First-principles data

tantalum diselenide (space group Fd$\bar{3}$m) was studied in r2SCAN, for the best-conducting or the mean polarisation, where its energy of the lowest plasmon for the best-conducting or the mean polarisation equals 21.02 eV.
Within GGA-PBE, Pb$_4$TeS$_3$ (space group Pm$\bar{3}$m) is found to have a volume of 29.9 Å³ per atom.
Within r2SCAN+rVV10, Sc$_2$BCl$_2$ (space group P$\bar{3}$m1) is found to have a net magnetic moment of 0.00 μB per atom.
Cr$_3$IrO$_6$F$_2$ (space group Cmmm) (double counting: following, kelvin: 600) was studied in PBEsol+DMFT at 600 K, where its magnetic ions' share of the states at the poorer edge of the gap by DMFT, taken as 0 if there is no gap or a wide band sets it equals 0.0 % and its mean lasting moment of the Cr atoms by DMFT equals 2.8 μB.
Within r2SCAN+rVV10, CsAgCu$_2$Te$_2$ (space group P$\bar{1}$) is found to have a net magnetic moment of 0.00 μB per atom.
An atomically thin sheet of 1T-platinum diselenide (number of layers: 1) was studied in GGA-PBE (remark: doubtful: it includes the strain energy of another functional's geometry), where its cleavage energy equals -0.15 J/m².
An atomically thin sheet of monoclinic gallium telluride (number of layers: 1) was studied in PBE+D3(BJ) (remark: doubtful: the k-mesh, or the interpolation on it, may be too coarse), where its cleavage energy equals 0.45 J/m².
MnBN$_2$ (space group P$\bar{6}$m2) was studied in rVV10, where its formation energy equals -0.04 eV per atom.
Within linear response in PBEsol, LiZr$_3$P$_4$ (space group I4/mmm) is found to have an electron-phonon coupling λ of 0.35.
CaCuP (space group P6$_3$/mmc) was studied in DD-r2SCANH with spin-orbit coupling, where its calculated band gap equals 0.53 eV. Experiment gives CaCuP (hexagonal, planar Cu-P sheets, P63/mmc) a band gap of 0.9 eV (film, optical transmission and reflection).
Within HSE06@PBE, Ga$_2$AlPAs$_2$ (space group I$\bar{4}$m2) is found to have a calculated smallest direct gap of 1.840 eV.
Within GGA-PBE, argutite (germania) is found to have a volume of 9.8 Å³ per atom. Experimentally, it has a volume of 9.20 Å³/atom (diffraction).
Bi$_2$Te (space group P4/nmm) was studied in r2SCAN+D4, where its formation energy equals -0.09 eV per atom.
NbVO$_3$(OH) (space group Cc) was studied in r2SCAN+U, where its volume equals 10.3 Å³ per atom.
Within r2SCAN meta-GGA, PdRhTe$_2$ (space group P$\bar{3}$m1) is found to have a net magnetic moment of 0.00 μB per atom.
Within r2SCAN meta-GGA, U2BeSi (space group Pmn21) is found to have a volume of 17.9 Å³ per atom.